According to DD-RSH-CAM, a C_O center in β-VAgO3 (space group Cm) (Wyckoff position 2a (0.43, 0, 0.85)) has a (4+/3+) defect level below the bottom of the conduction band of 3.49 eV. According to r2SCAN, Sc4SbTe4 (space group C2/m) (uniaxial strain ε = +1% along [001]) has an atomic volume of 28.2 Å³/atom. According to r2SCAN, orthorhombic W3Y2O12 (space group Pbcn) has a theoretical electronic band gap of 5.09 eV. At the HSE06 + spin-orbit coupling level, hole carriers in KBe2BO3F2 (space group R32) shows a Seebeck coefficient at 900 K and a carrier concentration of 1e+18 cm⁻³ of 825 uV/K, a Seebeck coefficient at 900 K and a carrier concentration of 1e+19 cm⁻³ of 626 uV/K, a Seebeck coefficient at 900 K and a carrier concentration of 1e+20 cm⁻³ of 428 uV/K and a Seebeck coefficient at 900 K and a carrier concentration of 1e+21 cm⁻³ of 232 uV/K. At the r²SCAN shifted to the HSE06 gap level, rorisite (CaClF) shows a refractive index at 589 nm (E ⊥ c) of 1.73 and a RI at 589 nm (along c) of 1.70. When it is measured, the refractive index is 1.668 (rorisite, at 589 nm, in the basal plane) and the refractive index is 1.635 (rorisite, at 589 nm, along c). According to r2SCAN, the (10-10) facet of AgAsSeO6 (space group P312) (top layer AgO2, then As and, on the other side, top layer Se, then 2 O) has a mean surface energy γ of 0.77 J m⁻² and an isotropic part of the mean tensile surface stress of 0.8 N/m. At the r2SCAN level, Ga2BaGe2O8 (space group P21/c) shows an atomic volume of 15.8 Å³/atom. Experimentally, Ga2BaGe2O8 (P21/c) has a volume of 15.61 Å³/atom (diffraction). At the r²SCAN with HSE06 band edges level, a Ca_Na center in O3-RhNaO2 (space group R-3m) (Δμ at the growth limit of lowest defect ΔH_f) (remark: further charges may be stable) shows an E_f(q = 0, E_F = E_VBM) of 1.78 eV. At the r2SCAN level, the Mg-Rh-Pt compound Mg5Rh2Pt (space group Pbam) shows a DOS at E_F with SOC of 0.42 per eV per atom and a spin-orbit-corrected cohesive energy E_coh of 3.54 eV per atom. According to r2SCAN, Ga_i migration in yttrium oxide Y2O3 (space group Ia-3) (bixbyite, +1 charge state) has a migration barrier for 3D percolation of 0.53 eV. According to r2SCAN, the Hf-Fe-Al compound Hf2FeAl3 (space group R-3m) has an orbital-resolved DOS at E_F for Hf 5d (eV⁻¹ per Hf atom) of 1.06, an orbital-resolved DOS at E_F for Fe 3d (eV⁻¹ per Fe atom) of 0.86 and an orbital-resolved DOS at E_F for Al 3p (eV⁻¹ per Al atom) of 0.19. According to HSE06, C4H4O4Pb (space group P21/c) has a theoretical electronic band gap of 4.71 eV. According to r²SCAN with HSE06 band edges, a F_Se center in BaB2Se6 (space group Cmce) (16g (0.21, 0.19, 0.59), in the defect's most favourable growth limit) has an E_f(q = +1, E_F = E_VBM) of 0.79 eV, an E_f(q = 0, E_F = E_VBM) of 1.56 eV and an E_f(q = -1, E_F = E_VBM) of 2.40 eV. According to r2SCAN, Ag2ZnSiO4 (space group Pc) has a mass per unit volume of 5.97 g cm⁻³, a formation energy with respect to competing phases of 15 meV per atom and an atomisation energy per atom of 4.49 eV per atom. According to r²SCAN+rVV10 and r²SCAN, the magnesium cadmium telluride Mg2CdTe3 (space group Cc) has a stiffness coefficient c44 of 11.4 GPa, a stiffness coefficient c55 of 11.5 GPa, a stiffness coefficient c66 of 15.1 GPa, a stiffness coefficient c15 of 5.1 GPa, a stiffness coefficient c25 of -5.2 GPa and a stiffness coefficient c35 of -0.1 GPa. According to optB86b-vdW, the manganese aluminum germanide Mn4AlGe (space group Pmc21) has a D(E) averaged from about 0.4 eV below to about 0.4 eV above E_F of 1.023 states/eV per atom, a spin polarization P close to the Fermi level of -10.33 % and a largest local magnetic moment (spin contribution) of 2.524 μ_B.